Computed values

Y4As3Bi [Cmmm] | HSE06 (remark: doubtful: it includes the strain energy of another functional's geometry) | formation energy: -1.6 eV/atom
monoclinic aluminum niobate(110) surface, t_film = 3.6 Å | PET-OMAD-S (machine-learned potential) | γ_surf: 0.8 J m-2
monoclinic Hf2Co [C2/m, monoclinic] | r2SCAN | Fermi-level DOS projected onto Hf 5d orbitals (per eV per Hf atom): 0.65 | Fermi-level DOS projected onto Co 3d orbitals (per eV per Co atom): 0.51
hexagonal Ti4SnSiN2 [P-6m2, hexagonal] | r2SCAN | near-Fermi-level density of states (DOS, window half-width ≈ 0.4 eV): 0.549 states/eV per atom
orthorhombic K3VSi2O7 [Cmcm, orthorhombic] | r2SCAN+U | mean K Bader volume: 18.1 Å3 | mean V Bader volume: 8.2 Å3 | mean Si Bader volume: 2.8 Å3 | mean O Bader volume: 15.2 Å3
GaAl2B2P4N [Imm2] | mTASK | calculated lowest direct band-gap energy E_dir: 1.472 eV
Sn2Ge2SeSTe2 [Pm], 1 + 1 superlattice | HSE06 | mass density: 5.713 g/cm^3 | avg. NN distance r_NN: 2.772 Å | a: 7.207 Å | lattice parameter b: 4.162 Å | length of lattice vector c: 7.646 Å | angle between the a and c axes of the conventional cell: 108.4 deg
tetragonal CaPdZnSn2 [I-4m2, tetragonal] | r2SCAN | mean interband ε″ (800–2500 nm): 18
triclinic C13H13ClN2OS [P-1, triclinic] | r2SCAN+rVV10 | mean C Bader volume: 9.6 Å3 | mean H Bader volume: 5.9 Å3 | mean O Bader volume: 15.7 Å3 | mean N Bader volume: 13.3 Å3 | mean S Bader volume: 30.6 Å3 | mean Cl Bader volume: 31.4 Å3
RhBi2 [C2/m] | r2SCAN+rVV10 | N(E_F) with SOC: 0.57 per eV per atom
trigonal SrMg2N2 (0001) on top of rhombohedral Al2O3 (0001) | r2SCAN+rVV10 with HSE06 band edges | E_v(SrMg2N2) - E_v(Al2O3): 4.56 eV | E_c(SrMg2N2) - E_c(Al2O3): -0.691 eV
stannite copper cadmium germanium selenide | r2SCAN | vibrational contribution to the free energy at 50 K: 25 meV/atom | vibrational contribution to the free energy at 100 K: 20 meV/atom | vibrational contribution to the free energy at 200 K: -4 meV/atom | vibrational contribution to the free energy at 298 K: -39 meV/atom | vibrational contribution to the free energy at 600 K: -189 meV/atom | vibrational contribution to the free energy at 1000 K: -449 meV/atom
monoclinic Tl3CrNp2S6 [C2/m, monoclinic] | r2SCAN | average electron effective mass: 2.70 m₀
cubic Ta3Zn3N [Fd-3m, cubic] | r2SCAN | absorption cross section per unit volume of a small sphere in water from 400 to 700 nm: 14 μm²/μm³ | absorption cross section per unit volume of a small sphere in water from 700 to 1350 nm: 5.1 μm²/μm³
CdBeS2 [I-42d], electrons | r2SCAN+SOC | S (600 K, doping 1e+18 cm⁻³): -426 μV/K | S (600 K, doping 1e+19 cm⁻³): -234 μV/K | S (600 K, doping 1e+20 cm⁻³): -85 μV/K
monoclinic RhAg2Ga8 [C2/m, monoclinic] | r2SCAN | absorption cross section per unit volume of a small sphere in water from 400 to 700 nm: 9.7 μm²/μm³ | absorption cross section per unit volume of a small sphere in water from 700 to 1350 nm: 3.0 μm²/μm³
PtCu4Au3 [I4/mmm] | r2SCAN | imaginary part of the interband dielectric function at 0.5 eV: 25 | imaginary part of the interband dielectric function at 0.75 eV: 29 | imaginary part of the interband dielectric function at 1 eV: 26 | imaginary part of the interband dielectric function at 1.25 eV: 24 | imaginary part of the interband dielectric function at 1.5 eV: 20 | imaginary part of the interband dielectric function at 2 eV: 13
hexagonal Ti4NiGaN2 [P-6m2, hexagonal] | r2SCAN | net magnetic moment μ: 0.0 Bohr magnetons per atom
non-crystalline Hf18.18Si18.18O45.45N18.18, Y_Hf, average over sites | HSE06 (remark: this method missed its lab check in oxides; a learned potential made the glass) | vertical transition level (0 → -1) relative to the valence band maximum: 1.99 eV | vertical charge transition level below the CBM, charge 0 to -1: 2.41 eV
cubic beryllium tungstate [Pm-3n, cubic] | r2SCAN | net magnetic moment μ: 0.0 Bohr magnetons per atom
triclinic C9H12Br2CuN4O3 [P-1, triclinic] | r2SCAN+rVV10 | spacing between the uppermost valence band and the next one of like spin: 0.16 eV
Pd2CuSb [Fm-3m] | r2SCAN | absorption cross section per unit volume of a small sphere in water from 400 to 700 nm: 22 μm²/μm³ | absorption cross section per unit volume of a small sphere in water from 700 to 1350 nm: 8.2 μm²/μm³
Ta4ZnGe [P4/mcc] | r2SCAN | N(E_F): 0.53 per eV per atom
rhombohedral Sn5SSe3Te [R3m, rhombohedral] | SevenNet-l3i5 (machine-learned potential) | lowest ω_opt(Γ) (< 0 if imaginary): 31.18 1/cm
a-Fe55B20Co20Ta5 | r2SCAN (remark: a learned potential made the glass) | harmonic heat capacity at 100 K: 0.205 J/g·K | harmonic heat capacity at 150 K: 0.291 J/g·K | harmonic heat capacity at 200 K: 0.343 J/g·K | harmonic heat capacity at 250 K: 0.376 J/g·K | harmonic heat capacity at 300 K: 0.397 J/g·K | harmonic heat capacity at 400 K: 0.422 J/g·K
Rb2Au2ZrTe4 [C222] | r2SCAN+rVV10 shifted to the HSE06 gap | refractive index n (λ → ∞): 2.74 | high-frequency dielectric constant: 7.52 | optical constant n at 589 nm: 3.38 | birefringence Δn at long wavelengths: 0.048 | birefringence at a wavelength of 589 nm: 0.145 | photon energy at which the direct absorption coefficient reaches 1 μm⁻¹: 2.01 eV
hexagonal YPd2Al [P63/mmc, hexagonal] | r2SCAN | a: 4.348 Å | length of lattice vector c: 9.142 Å | mass density: 7.293 g/cm^3 | avg. NN distance r_NN: 2.698 Å; vs lab value: a = 4.339, c = 9.105 Å (single crystal, single-crystal X-ray diffraction)
trigonal Sc2PBrCl [P3m1, trigonal] | r2SCAN+rVV10 | formation energy: -2.0 eV/atom
monoclinic C7H6ClNS [P21/c, monoclinic] | r2SCAN+rVV10 | calculated minimum vertical gap between the valence and conduction bands: 2.74 eV
monoclinic Na2BaNpCl8 [P2/m, monoclinic] | r2SCAN+rVV10 | average electron effective mass: 15.00 m₀
rhombohedral cobalt metastannate [R-3, rhombohedral] | PBEsol | near-Fermi-level density of states (DOS, window half-width ≈ 0.2 eV): 0.736 states/eV per atom | spin polarization near the Fermi level: -99.20 % | maximum site-projected spin moment: 2.540 μ_B
non-crystalline 90.1ZrO2-9.9Sc2O3 (mol%) | r2SCAN+rVV10 (remark: a learned potential made the glass) | ρ: 5.27 g/cm^3